Computed values

LiAuF4 [C2/c] / DFT-r2SCAN / mean electron mass: 3.80 electron masses
B1 sodium hydride / DFT-r2SCAN / rms displacement along one axis at 298 K (Na): 0.133 Å / rms displacement along one axis at 298 K (H): 0.172 Å
K3 P2 Sc1 [Ibam, orthorhombic] / r2SCAN+rVV10 / mean Bader basin volume (K): 25.1 Å³ / mean Bader basin volume (Sc): 12.3 Å³ / mean Bader basin volume (P): 49.6 Å³
C2 Hg1 N2 S2 [C2/m, monoclinic], external pressure of 2 GPa / optPBE-vdW / lowest optical phonon at the zone centre (negative if imaginary): 32.29 cm⁻¹
C2 N2 O6 S2 [C2/c, monoclinic], external pressure of 4.5 GPa / HISS / mean electron mass: 2.78 electron masses
La4 O13 Si3 Sr1 [P6_3, hexagonal] / DFT-r2SCAN / mean electron mass: 20.00 electron masses
Mg2Ti2Ir3 [R-3m] / DFT-r2SCAN (remark: metallic, and in good metals electrons carry most of the heat) / bulk over shear modulus: 2.25 / longitudinal sound speed: 4.65 km/s / transverse sound speed: 2.46 km/s / mean sound speed: 2.75 km/s / Debye temperature: 320 K / minimum lattice thermal conductivity: 0.81 W/(m K)
In4 Ni2 Sc3 [P-6, hexagonal] / DFT-r2SCAN / shear modulus: 56.2 GPa / Young's modulus: 140 GPa / Poisson ratio: 0.25 / density: 6.84 g/cm³ / hydrostatic bulk modulus: 91.5 GPa / universal anisotropy index: 0.48
C36H44 [P-1] / r2SCAN+rVV10 / bulk over shear modulus: 2.05 / longitudinal sound speed: 4.34 km/s / transverse sound speed: 2.36 km/s / mean sound speed: 2.63 km/s / Debye temperature: 393 K / minimum lattice thermal conductivity: 1.3 W/(m K)
As1 Pt1 Sc2 [Amm2, orthorhombic] / DFT-r2SCAN / absorption of a small sphere in water (400 to 700 nm): 11 μm²/μm³ / absorption of a small sphere in water (700 to 1350 nm): 6.2 μm²/μm³
amorphous Si90Ca10 oxide / r2SCAN+rVV10 (remark: a learned potential made the glass; the cells have voids) / harmonic heat capacity (500 K): 0.956 J/(g K) / harmonic heat capacity (600 K): 1.02 J/(g K)
Au2 Ba1 La1 [P4/mmm, tetragonal] / DFT-r2SCAN / reflectance (450 nm): 25 % / reflectance (550 nm): 58 % / reflectance (633 nm): 57 % / reflectance (650 nm): 56 %
Ba5 Ca8 Si8 Sr3 [Pm, monoclinic] / r2SCAN+rVV10 / energy of formation: -0.6 eV per atom
LaFe4Zn8 [I4/mmm] / DFT-r2SCAN / states at the Fermi level: 0.50 per eV per atom
Cd2 Co1 Mn1 [P4/mmm, tetragonal] / PBEsol+DMFT / largest lasting moment of a d shell in the paramagnet: 3.481 μB / largest instantaneous moment of a d shell: 3.602 μB
2H-molybdenum(IV) selenide / B3LYP (remark: it relaxed far from the starting structure; from a calculation that gave no moduli) / elastic constant C11: 112 GPa / elastic constant C12: 30.0 GPa / elastic constant C13: 0.2 GPa / elastic constant C33: 0.7 GPa / elastic constant C44: 0.0 GPa / elastic constant C66: 41.1 GPa [experiment: C11 = 191 GPa (single crystal, micro-Brillouin light scattering), C12 = 49 GPa (single crystal, micro-Brillouin light scattering), C33 = 54.9 GPa (femtosecond pump-probe), C44 = 17.75 GPa (Raman spectroscopy), C66 = 71 GPa (single crystal, micro-Brillouin light scattering)]